{"compound": "BaMg2Al2N4", "space_group": "Cm", "system": "at 300 K", "method": "r2SCAN meta-GGA", "phonon thermal conductivity [W/mK]": 13, "monoisotopic lattice thermal conductivity [W/mK]": 13, "lattice thermal conductivity at a grain size of 100 nm [W/mK]": 6.9, "lattice heat diffusivity [mm²/s]": 5.4, "heat capacity at constant volume (Cv) [MJ/(m³ K)]": 2.34, "heat-capacity-weighted phonon–phonon linewidth in per cent of frequency": 0.96}
{"compound": "Sm4Si2O7S3", "space_group": "I41/amd", "system": "300 K", "method": "r2SCAN meta-GGA", "phonon thermal conductivity [W/mK]": 1.4, "monoisotopic lattice thermal conductivity [W/mK]": 1.4, "lattice thermal conductivity at a grain size of 100 nm [W/mK]": 1.2, "lattice heat diffusivity [mm²/s]": 0.66, "heat capacity at constant volume (Cv) [MJ/(m³ K)]": 2.07, "heat-capacity-weighted phonon–phonon linewidth in per cent of frequency": 3.0}
{"compound": "hexagonal ZnIn2S4", "space_group": "P-3m1", "system": "300 K", "method": "r²SCAN+rVV10", "phonon thermal conductivity [W/mK]": 4.0, "monoisotopic lattice thermal conductivity [W/mK]": 4.1, "lattice thermal conductivity at a grain size of 100 nm [W/mK]": 2.8, "lattice heat diffusivity [mm²/s]": 2.4, "heat capacity at constant volume (Cv) [MJ/(m³ K)]": 1.64, "heat-capacity-weighted phonon–phonon linewidth in per cent of frequency": 6.5}
{"compound": "SnTeSe4", "space_group": "P2/m", "system": "300 K", "method": "r²SCAN+rVV10", "lattice thermal conductivity (κl) along [100] [W/mK]": 4.7, "lattice thermal conductivity along the b axis [W/mK]": 5.5, "κph ∥ c [W/mK]": 1.5}
{"compound": "TlPt2S3", "space_group": "P-3m1", "system": "600 K", "method": "r2SCAN meta-GGA", "phonon thermal conductivity [W/mK]": 1.1, "monoisotopic lattice thermal conductivity [W/mK]": 1.1, "lattice thermal conductivity at a grain size of 100 nm [W/mK]": 0.93, "lattice heat diffusivity [mm²/s]": 0.59, "heat capacity at constant volume (Cv) [MJ/(m³ K)]": 1.81, "heat-capacity-weighted phonon–phonon linewidth in per cent of frequency": 3.9}
{"compound": "SrMo3O6(PO4)2", "space_group": "P21/m", "system": "300 K", "method": "r²SCAN+U", "lattice thermal conductivity (κl) along [100] [W/mK]": 1.2}
{"compound": "BaZnS2", "space_group": "Pnma", "system": "300 K", "method": "r²SCAN+rVV10", "phonon thermal conductivity [W/mK]": 1.4, "monoisotopic lattice thermal conductivity [W/mK]": 1.4, "lattice thermal conductivity at a grain size of 100 nm [W/mK]": 1.2, "lattice heat diffusivity [mm²/s]": 0.89, "heat capacity at constant volume (Cv) [MJ/(m³ K)]": 1.59, "heat-capacity-weighted phonon–phonon linewidth in per cent of frequency": 4.2}
{"compound": "ZnS", "space_group": "P3m1", "system": "600 K", "method": "r2SCAN meta-GGA", "phonon thermal conductivity [W/mK]": 11, "monoisotopic lattice thermal conductivity [W/mK]": 12, "lattice thermal conductivity at a grain size of 100 nm [W/mK]": 5.7, "lattice heat diffusivity [mm²/s]": 5.4, "heat capacity at constant volume (Cv) [MJ/(m³ K)]": 2.06, "heat-capacity-weighted phonon–phonon linewidth in per cent of frequency": 4.1}
{"compound": "InMoO4", "space_group": "C2/c", "system": "600 K", "method": "r²SCAN+U", "lattice thermal conductivity (κl) along [100] [W/mK]": 3.4, "lattice thermal conductivity along the b axis [W/mK]": 1.9, "κph ∥ c [W/mK]": 3.5}
{"compound": "HfZrO4", "space_group": "I41/a", "system": "at 300 K", "method": "r2SCAN meta-GGA", "phonon thermal conductivity [W/mK]": 3.3, "monoisotopic lattice thermal conductivity [W/mK]": 3.3, "lattice thermal conductivity at a grain size of 100 nm [W/mK]": 3.1, "lattice heat diffusivity [mm²/s]": 1.2, "heat capacity at constant volume (Cv) [MJ/(m³ K)]": 2.81, "heat-capacity-weighted phonon–phonon linewidth in per cent of frequency": 6.7}
{"compound": "LaOI", "space_group": "P4/nmm", "system": "at 600 K", "method": "r²SCAN+rVV10", "lattice thermal conductivity (κl) along [100] [W/mK]": 3.9, "lattice thermal conductivity along the b axis [W/mK]": 3.9, "κph ∥ c [W/mK]": 0.57}
{"compound": "KSnAsS5", "space_group": "Pbam", "system": "300 K", "method": "r²SCAN+rVV10", "lattice thermal conductivity (κl) along [100] [W/mK]": 0.36, "lattice thermal conductivity along the b axis [W/mK]": 0.39, "κph ∥ c [W/mK]": 0.80}
{"compound": "CuAu-ordered InGaP2", "space_group": "P-4m2", "system": "at 300 K", "method": "r2SCAN meta-GGA", "phonon thermal conductivity [W/mK]": 59, "monoisotopic lattice thermal conductivity [W/mK]": 61, "lattice thermal conductivity at a grain size of 100 nm [W/mK]": 15, "lattice heat diffusivity [mm²/s]": 37, "heat capacity at constant volume (Cv) [MJ/(m³ K)]": 1.61, "heat-capacity-weighted phonon–phonon linewidth in per cent of frequency": 0.30}
{"compound": "Cu6GeMoS8", "space_group": "P63mc", "system": "600 K", "method": "r2SCAN meta-GGA", "phonon thermal conductivity [W/mK]": 2.8, "monoisotopic lattice thermal conductivity [W/mK]": 2.9, "lattice thermal conductivity at a grain size of 100 nm [W/mK]": 1.7, "lattice heat diffusivity [mm²/s]": 1.3, "heat capacity at constant volume (Cv) [MJ/(m³ K)]": 2.14, "heat-capacity-weighted phonon–phonon linewidth in per cent of frequency": 6.0}
{"compound": "AgBi2RuO8", "space_group": "Cmmm", "system": "300 K", "method": "r2SCAN meta-GGA", "remark": "metallic, and in good metals electrons carry most of the heat; the lattice part leaves out scattering by electrons, so may be too high", "lattice thermal conductivity (κl) along [100] [W/mK]": 9.4, "lattice thermal conductivity along the b axis [W/mK]": 6.6, "κph ∥ c [W/mK]": 7.2}
{"compound": "ErCu3O2(SeO3)2Cl", "space_group": "Pmmn", "system": "at 300 K", "method": "r2SCAN meta-GGA", "phonon thermal conductivity [W/mK]": 1.4, "monoisotopic lattice thermal conductivity [W/mK]": 1.4, "lattice thermal conductivity at a grain size of 100 nm [W/mK]": 1.3, "lattice heat diffusivity [mm²/s]": 0.59, "heat capacity at constant volume (Cv) [MJ/(m³ K)]": 2.38, "heat-capacity-weighted phonon–phonon linewidth in per cent of frequency": 6.3}
{"compound": "La2CuN2F2", "space_group": "I4/mmm", "system": "300 K", "method": "r2SCAN meta-GGA", "remark": "metallic, and in good metals electrons carry most of the heat; the lattice part leaves out scattering by electrons, so may be too high", "phonon thermal conductivity [W/mK]": 5.5, "monoisotopic lattice thermal conductivity [W/mK]": 5.5, "lattice thermal conductivity at a grain size of 100 nm [W/mK]": 4.0, "lattice heat diffusivity [mm²/s]": 2.2, "heat capacity at constant volume (Cv) [MJ/(m³ K)]": 2.45, "heat-capacity-weighted phonon–phonon linewidth in per cent of frequency": 3.0}
{"compound": "MgGaVO4", "space_group": "P4122", "system": "600 K", "method": "r²SCAN+U", "lattice thermal conductivity (κl) along [100] [W/mK]": 14, "lattice thermal conductivity along the b axis [W/mK]": 14, "κph ∥ c [W/mK]": 13}
{"compound": "Ag2Zn2TeO6", "space_group": "C2/m", "system": "300 K", "method": "r2SCAN meta-GGA", "lattice thermal conductivity (κl) along [100] [W/mK]": 4.3, "lattice thermal conductivity along the b axis [W/mK]": 4.3, "κph ∥ c [W/mK]": 7.7}
{"compound": "T′-Nd2CuO4", "system": "600 K", "method": "r2SCAN meta-GGA", "phonon thermal conductivity [W/mK]": 3.7, "monoisotopic lattice thermal conductivity [W/mK]": 3.7, "lattice thermal conductivity at a grain size of 100 nm [W/mK]": 3.1, "lattice heat diffusivity [mm²/s]": 1.3, "heat capacity at constant volume (Cv) [MJ/(m³ K)]": 2.89, "heat-capacity-weighted phonon–phonon linewidth in per cent of frequency": 6.0}
{"compound": "BiAs2S4", "space_group": "P1", "system": "300 K", "method": "r²SCAN+rVV10", "phonon thermal conductivity [W/mK]": 0.60, "monoisotopic lattice thermal conductivity [W/mK]": 0.60, "lattice thermal conductivity at a grain size of 100 nm [W/mK]": 0.50, "lattice heat diffusivity [mm²/s]": 0.39, "heat capacity at constant volume (Cv) [MJ/(m³ K)]": 1.55, "heat-capacity-weighted phonon–phonon linewidth in per cent of frequency": 4.4}
{"compound": "Pb2OClF", "space_group": "Cmme", "system": "at 300 K", "method": "r2SCAN meta-GGA", "phonon thermal conductivity [W/mK]": 1.5, "monoisotopic lattice thermal conductivity [W/mK]": 1.5, "lattice thermal conductivity at a grain size of 100 nm [W/mK]": 1.3, "lattice heat diffusivity [mm²/s]": 0.81, "heat capacity at constant volume (Cv) [MJ/(m³ K)]": 1.83, "heat-capacity-weighted phonon–phonon linewidth in per cent of frequency": 6.5}
{"compound": "PrB2O4Cl", "space_group": "P-1", "system": "600 K", "method": "r2SCAN meta-GGA", "lattice thermal conductivity (κl) along [100] [W/mK]": 5.1, "lattice thermal conductivity along the b axis [W/mK]": 1.8, "κph ∥ c [W/mK]": 1.1}
{"compound": "Cu2MgO4", "space_group": "I41/amd", "system": "300 K", "method": "r2SCAN meta-GGA", "lattice thermal conductivity (κl) along [100] [W/mK]": 36, "lattice thermal conductivity along the b axis [W/mK]": 36, "κph ∥ c [W/mK]": 5.7}
{"compound": "In2GaAs3", "space_group": "I-4m2", "system": "at 300 K", "method": "r²SCAN+rVV10", "lattice thermal conductivity (κl) along [100] [W/mK]": 18, "lattice thermal conductivity along the b axis [W/mK]": 18, "κph ∥ c [W/mK]": 13}
{"compound": "SrLaMnTaO6", "space_group": "Pc", "system": "300 K", "method": "r²SCAN+U", "phonon thermal conductivity [W/mK]": 3.0, "monoisotopic lattice thermal conductivity [W/mK]": 3.0, "lattice thermal conductivity at a grain size of 100 nm [W/mK]": 2.1, "lattice heat diffusivity [mm²/s]": 1.2, "heat capacity at constant volume (Cv) [MJ/(m³ K)]": 2.56, "heat-capacity-weighted phonon–phonon linewidth in per cent of frequency": 3.2}
{"compound": "La2CrSbO7", "space_group": "Imma", "system": "300 K", "method": "r²SCAN+U", "phonon thermal conductivity [W/mK]": 4.3, "monoisotopic lattice thermal conductivity [W/mK]": 4.3, "lattice thermal conductivity at a grain size of 100 nm [W/mK]": 3.0, "lattice heat diffusivity [mm²/s]": 1.7, "heat capacity at constant volume (Cv) [MJ/(m³ K)]": 2.45, "heat-capacity-weighted phonon–phonon linewidth in per cent of frequency": 2.5}
{"compound": "Bi2Se3", "space_group": "P21/m", "system": "at 300 K", "method": "r²SCAN+rVV10", "lattice thermal conductivity (κl) along [100] [W/mK]": 0.64, "lattice thermal conductivity along the b axis [W/mK]": 1.3, "κph ∥ c [W/mK]": 0.74, "measured": "Bi2Se3 (R-3m): thermal conductivity = 2.39 W/(m K) (in the basal plane, 300 K, less the electrons' part, lattice part), thermal conductivity = 0.024 W/(cm K) (298 K, lattice part)"}
{"compound": "CuZn2(PO4)2", "space_group": "P-1", "system": "300 K", "method": "r2SCAN meta-GGA", "phonon thermal conductivity [W/mK]": 6.9, "monoisotopic lattice thermal conductivity [W/mK]": 7.0, "lattice thermal conductivity at a grain size of 100 nm [W/mK]": 4.3, "lattice heat diffusivity [mm²/s]": 2.7, "heat capacity at constant volume (Cv) [MJ/(m³ K)]": 2.53, "heat-capacity-weighted phonon–phonon linewidth in per cent of frequency": 1.9}
{"compound": "GaMoO4", "space_group": "I41md", "system": "600 K", "method": "r²SCAN+U", "lattice thermal conductivity (κl) along [100] [W/mK]": 5.9, "lattice thermal conductivity along the b axis [W/mK]": 5.9, "κph ∥ c [W/mK]": 5.9}
{"compound": "Ca2P2Se6", "space_group": "P21/c", "system": "at 300 K", "method": "r2SCAN meta-GGA", "lattice thermal conductivity (κl) along [100] [W/mK]": 0.95, "lattice thermal conductivity along the b axis [W/mK]": 0.99, "κph ∥ c [W/mK]": 0.90}
{"compound": "Ca2Mg2CuP3", "space_group": "P63/mmc", "system": "600 K", "method": "r2SCAN meta-GGA", "lattice thermal conductivity (κl) along [100] [W/mK]": 3.0, "lattice thermal conductivity along the b axis [W/mK]": 3.0, "κph ∥ c [W/mK]": 1.9}